r²SCAN gives Ga3Ir4ZrLa2 (space group P-4m2) a compression modulus of 136 GPa.

r²SCAN predicts that MnZrSi2 (space group Pbam) has a compression modulus of 137 GPa.

r²SCAN gives Ba4InGe3 (space group Pmm2) a compression modulus of 30 GPa.

r2SCAN+rVV10 gives CdP4O11 (space group P-1) a compression modulus of 32 GPa.

r²SCAN gives SnSc4C2Te (space group P-6m2) a compression modulus of 102 GPa.

r2SCAN+rVV10 predicts that C20H20MnN2O8 (space group P-1) has a compression modulus of 22 GPa.

r²SCAN predicts that TaCu3 (space group P4/nmm) has a compression modulus of 170 GPa.

PET-OMat-S (machine-learned potential) predicts that Mn2Al4GaGe (space group P-3m1) (2 + 2 superlattice) has a compression modulus of 111 GPa.

r²SCAN gives NiAg6Ge2O6 (space group P-31m) a compression modulus of 139 GPa.

GGA-PBEsol predicts that SnMgO3 (space group R3c) has a compression modulus of 164 GPa.

r²SCAN predicts that Ti2Yb2O7 (space group Fd-3m) has a compression modulus of 210 GPa. As measured, Ti2Yb2O7 (Fd-3m) has a bulk modulus of 219 GPa (high-pressure X-ray diffraction).

r²SCAN predicts that PmCu2BS4 (space group P3121) has a compression modulus of 93 GPa.

r²SCAN predicts that Zn17ZrY (space group R3m) has a compression modulus of 103 GPa.

r²SCAN gives half-Heusler RhTiSb a compression modulus of 155 GPa.

r²SCAN predicts that Hf5O2N5 (space group C2/m) has a compression modulus of 255 GPa.

r²SCAN predicts that Ga3Zn2Ba4 (space group C2/m) has a compression modulus of 24 GPa.